{"compound": "Pt₆Cu₅Ge", "space_group": "Cmmm, #65", "method": "r2SCAN", "enthalpy of formation [eV/atom]": -0.25}
{"compound": "MgZn2O3", "space_group": "Immm", "method": "PBEsol", "enthalpy of formation [eV/atom]": -1.58}
{"compound": "Ni₃PtAl₄", "space_group": "R3, #146", "method": "r2SCAN", "enthalpy of formation [eV/atom]": -0.76}
{"compound": "PaNp₅S₆", "space_group": "C2/m, #12", "method": "r2SCAN", "enthalpy of formation [eV/atom]": -2.02}
{"compound": "Ag₄AlF₇", "space_group": "C2/m, #12", "method": "r2SCAN", "enthalpy of formation [eV/atom]": -2.04}
{"compound": "Ca(OH)₂", "space_group": "P3̄m1, #164", "method": "PBE+D3", "enthalpy of formation [eV/atom]": -1.95, "experiment": "formation enthalpy = -986.1 kJ/mol (298.15 K, assessed experimental reference value)"}
{"compound": "NiSb₂Te₅", "space_group": "P1, #1", "method": "r2SCAN+rVV10", "enthalpy of formation [eV/atom]": -0.15}
{"compound": "LuScMn₂Ru₂Si₂Ge₂", "space_group": "P2, #3", "system": "periodic 2/2 multilayer", "method": "HSE06", "remark": "doubtful: it includes the strain energy of another functional's geometry", "enthalpy of formation [eV/atom]": -0.65}
{"compound": "TaW₂Al", "space_group": "Fm3̄m, #225", "method": "PET-OMat-S (machine-learned potential)", "enthalpy of formation [eV/atom]": 0.14}
{"compound": "Bi₃SbSe₂Te₄", "space_group": "R3m, #160", "method": "N12", "remark": "doubtful: it includes the strain energy of another functional's geometry", "enthalpy of formation [eV/atom]": -0.23}
{"compound": "ZrSi2C3", "space_group": "Imm2", "method": "PBEsol", "enthalpy of formation [eV/atom]": -0.05}
{"compound": "CuMgRhO₄", "space_group": "Imma, #74", "method": "r2SCAN", "enthalpy of formation [eV/atom]": -1.42}
{"compound": "Ca2YZn3", "space_group": "Cmmm", "method": "r2SCAN", "enthalpy of formation [eV/atom]": -0.29}
{"compound": "Ni₅Zn₃Ga₂", "space_group": "R3̄m, #166", "method": "r2SCAN", "enthalpy of formation [eV/atom]": -0.31}
{"compound": "HgSb₂", "space_group": "Pna2₁, #33", "method": "r2SCAN", "enthalpy of formation [eV/atom]": 0.05}
{"compound": "TiNbTe4", "space_group": "Cmcm", "method": "r2SCAN+D4", "enthalpy of formation [eV/atom]": -0.65}